[r²SCAN] KNaV2O6 in C2/c, at 300 K: median v_g (heat carriers, highest-κ direction) = 2.2 km/s, κ-weighted median phonon lifetime for transport along the most conductive direction = 1.1 ps
[DD-RSH-CAM] ScPO₄ (scandium(III) phosphate) in Cmcm: calculated VBM–CBM gap = 7.75 eV; vs observed: ScPO4 (I41/amd): optical gap 7.0 eV (single crystal, excitonic)
[HSE06] zinc-blende indium monophosphide, indium-site vacancy (remark: v_In(0) can rearrange into a lower defect; the host may rearrange around v_In(0); v_In can rearrange into a lower defect): net spin moment at charge 0 = 1 μB
[r2SCAN+rVV10] Y₂BiSe in R-3m: EFG V_zz (Y) = 0.29 ×10²¹ V/m², quadrupole asymmetry parameter for yttrium = 0.00, EFG V_zz (Bi) = 4.56 ×10²¹ V/m², quadrupole asymmetry parameter for bismuth = 0.00, Bi NQCC (absolute value) = 46.6 MHz, position of the highest-frequency peak in the bismuth NQR spectrum = 7.76 MHz
[r2SCAN with HSE06 band edges] AgAl3As2Se2 in P-4m2, Al vacancy, site 2f at 0.5 0.5 0.26: ZPL (e⁻ capture at q = -1) = 1.18 eV, E_rel (e⁻ capture at q = -1) = 0.12 eV, mean phonon energy E_ph for capture of an electron by the -1 charge state = 27 meV, lower limit of the Huang-Rhys parameter for electron capture at q = -1 = 4.3, classical activation energy for non-radiative electron capture by a centre of charge -1 = 2.44 eV, peak emission energy E_em for electron capture at charge -1 (if radiative) = 1.06 eV
[r2SCAN shifted to the HSE06 gap] K₃SmGa₃B₁₂S₁₂I in P6₃22: long-wavelength limit of the optical refractive index n_∞ = 2.08, high-frequency relative permittivity = 4.31, refractive index n (λ = 589 nm) = 2.15, optical anisotropy Δn in the long-wavelength limit = 0.027, optical anisotropy Δn (589 nm) = 0.034, Abbe number V_d = 21
[r²SCAN] NaTl₃Tc₂O₈ in C2/m: electronic DOS at the Fermi energy = 0.13 per eV per atom
[r2SCAN+rVV10] Cs₂TeI in Cmcm: shortest Te–Te bond length = 3.22 Å, closest Cs–Te contact distance = 3.61 Å, closest Cs–I contact distance = 3.76 Å
[r2SCAN+rVV10 with HSE06 band edges] delta-germanium disulphide in I4₁/acd, aluminum-for-germanium substitution (remark: further charges may be stable): ZPL (e⁻ capture at q = 0) = 2.34 eV, E_rel (e⁻ capture at q = 0) = 0.84 eV, mean phonon energy E_ph for capture of an electron by the 0 charge state = 30 meV, lower limit of the Huang-Rhys parameter for electron capture at q = 0 = 28.0, classical activation energy for non-radiative electron capture by a centre of charge 0 = 0.68 eV, peak emission energy E_em for electron capture at charge 0 (if radiative) = 1.51 eV
[r2SCAN+rVV10] YScInN3 in Imm2: effective mass of electrons = 0.42 m₀
[r²SCAN] SrLu₂O₄ (strontium lutetium oxide) in Pnma: enthalpy of formation = -3.62 eV atom⁻¹
[r2SCAN+rVV10] amorphous 41.8La₂O₃·58.2SiO₂ (remark: a learned potential made the glass): dens. = 5.06 g/cc
[r²SCAN] Tm₂CdGe₂ in P4/mbm: Tm 5d partial density of states at the Fermi level per eV per Tm atom = 0.46, Cd 4d partial density of states at the Fermi level per eV per Cd atom = 0.013, Ge 4s partial density of states at the Fermi level per eV per Ge atom = 0.004, Ge 4p partial density of states at the Fermi level per eV per Ge atom = 0.14
[r²SCAN] SiO₂ (silicon(IV) oxide) in Cc, [010], [001] shear strain component = +4.5% (remark: doubtful: the cell isn't fully relaxed): effective mass of electrons = 0.55 m₀; vs observed: SiO2 (amorphous): electron mass 0.5 m_e (film, tunnelling effective mass, thermally grown thin oxide, Fowler-Nordheim tunnelling)
[PBEsol] MnOsAl in P4/nmm, +2% strain along the [100] axis, no transverse cell relaxation: lowest optical-branch frequency at the BZ center (negative for an imaginary mode) = 120.7 cm-1
[r2SCAN+D3(BJ)] C22H24Te4 in P-1 (remark: without LO-TO splitting): highest Γ-point phonon frequency = 3198 cm-1
[LDA+SOC] Ge2SeTe in R3m, +3% biaxial strain in the (0001) plane, other dimensions held: calculated lowest direct bandgap = 0.904 eV
[r²SCAN] V₂O₃(SeO₄)₂ in C2/c: electron mass 6° off the a-axis = 1.2 m₀, electron mass parallel to the b-axis = 5.5 m₀, conduction-band effective mass at 6° from the normal to the (001) plane = 8.0 m₀
[r2SCAN+rVV10] La3Au3Bi4 in I-43d: frequency-pressure slope of the highest phonon mode = 3.4 cm-1/GPa, mode Grüneisen parameter of the highest-frequency phonon = 1.90, lowest mode Grüneisen parameter γ_i, excluding modes below 50 cm-1 = 0.8, K_0 = 74 GPa
[r2SCAN+U] PbGaNpCl₆ in P-31c: cell volume per atom = 32.6 Å³/atom
[r2SCAN+rVV10 with HSE06 band edges] TiS₃(001) [P2₁/m] on CaO₂(001) [I4/mmm]: valence band offset (TiS₃ relative to CaO₂) = 0.85 eV, conduction band offset (TiS₃ relative to CaO₂) = -3.18 eV
[r²SCAN] SrZrGeO₅ in C2/c: closest Ge–O contact distance = 1.76 Å, closest Zr–O contact distance = 2.01 Å, closest Sr–O contact distance = 2.39 Å
[r²SCAN] Mg₃Cu₂Ga₄ in C2/m: second-order elastic constant C46 = -17.4 GPa
[r²SCAN] Sc2ZrSe4 in C2/m: perceptual lightness L* = 53, color coordinate a* = 3, CIELAB b* = -11, chroma C* = 11